Computed values

According to r2SCAN+rVV10, C₆H₁₂Cl₄N₂O₂Sn [P1̄] has a mean atomic volume of 11.9 Å³/atom. In the lab, C6H12Cl4N2O2Sn (P-1) shows a volume of 12.34 Å³/atom (120 K, diffraction).
According to r2SCAN+rVV10, Co₂SbTe₂ [P6₃/mmc] has a color coordinate L* of 73, an a* of 4, a b* coordinate in CIELAB colour space of -3 and a C* of 5.
According to DFT (r2SCAN), the (110) surface of BaGe6 [Cmcm] has a specific surface energy of 0.46 J/m^2.
At the DFT (r2SCAN) level, PdAu2Zn [P4/mmm] shows a DOS at E_F of 0.17 per eV per atom.
According to DFT (r2SCAN), β-F₃Y (at 600 kelvin) has a median phonon MFP for thermal transport of 4.8 nm, a median group velocity of heat-carrying phonons of 3.2 km s⁻¹ and a median relaxation time of heat-carrying phonons of 1.5 ps.
At the r2SCAN+rVV10+SOC level, Pb substituting for Sb (Pb_Sb) in AgS₂Sb [Pnma] (1/8 substitution) shows a substitution energy E_sub of 0.22 eV.
According to DFT (r2SCAN), LuAlSi [Cmcm] has a plasma frequency along the a axis of 5.4 eV, a ħω_p,b of 3.4 eV and an ω_p (E ∥ c) of 4.5 eV.
According to DFT (r2SCAN), Ca₂MgPd₃Sn₄ [P4̄m2] has an optical absorption per unit volume of a small spherical particle in water between 400 and 700 nm of 31 μm²/μm³ and an optical absorption per unit volume of a small spherical particle in water between 700 and 1350 nm of 5.2 μm²/μm³.